{"compound": "aluminium nitride (AlN)", "space_group": "F-43m, no. 216", "system": "at 12 GPa", "method": "DFT-HSE06", "electron effective mass [mₑ]": 0.36}
{"compound": "KBaOsO4 (potassium barium osmium oxide)", "space_group": "I4mm, no. 107", "method": "DFT-r2SCAN", "electron effective mass [mₑ]": 0.84}
{"compound": "C6H8N2O3", "space_group": "C2/c, no. 15", "system": "at 3 GPa", "method": "DFT (LDA)", "electron effective mass [mₑ]": 3.33}
{"compound": "Ga2SnI6", "space_group": "R3", "method": "r2SCAN+rVV10", "electron effective mass [mₑ]": 0.98}
{"compound": "C7H6N4Se3", "space_group": "P-1", "method": "r2SCAN+D4", "electron effective mass [mₑ]": 1.79}
{"compound": "TlCoSbF6", "space_group": "P3, no. 143", "method": "r2SCAN+U", "electron effective mass [mₑ]": 34.00}
{"compound": "Cs2ThI5Cl", "space_group": "I4mm, no. 107", "method": "r2SCAN+rVV10", "electron effective mass [mₑ]": 1.60}
{"compound": "tungstia (WO3)", "space_group": "Pm-3m, no. 221", "expt.": "WO3 (P21/c): electron mass 0.9 m_e (298 K, approximate value)", "method": "DFT-r2SCAN", "electron effective mass [mₑ]": 0.28}
{"compound": "Bi4TaO8Cl", "space_group": "P4/mmm, no. 123", "method": "DFT-r2SCAN", "electron effective mass [mₑ]": 0.33}
{"compound": "lithium iodide (LiI)", "space_group": "P63/mmc, no. 194", "method": "r2SCAN+rVV10", "electron effective mass [mₑ]": 0.46}
{"compound": "Ba3Yb2O5Cl2", "space_group": "I4/mmm", "method": "DFT-r2SCAN", "electron effective mass [mₑ]": 34.00}
{"compound": "indium monoantimonide-I", "expt.": "electron mass 0.013 m_e (zinc blende, microwave cyclotron resonance)", "method": "r2SCAN+rVV10", "electron effective mass [mₑ]": 0.01}
{"compound": "Sr2Cu2TeO6Br2", "space_group": "P21/c, no. 14", "method": "DFT-r2SCAN", "electron effective mass [mₑ]": 7.70}
{"compound": "LiCdScCl6 (lithium cadmium scandium chloride)", "space_group": "P-31c, no. 163", "method": "DFT-r2SCAN", "electron effective mass [mₑ]": 7.60}
{"compound": "Cd2GeBr6", "space_group": "P-31m, no. 162", "method": "r2SCAN+rVV10", "electron effective mass [mₑ]": 0.42}
{"compound": "HfZr2S6 (hafnium zirconium sulfide)", "space_group": "C2/m, no. 12", "method": "SCAN+rVV10", "electron effective mass [mₑ]": 0.60}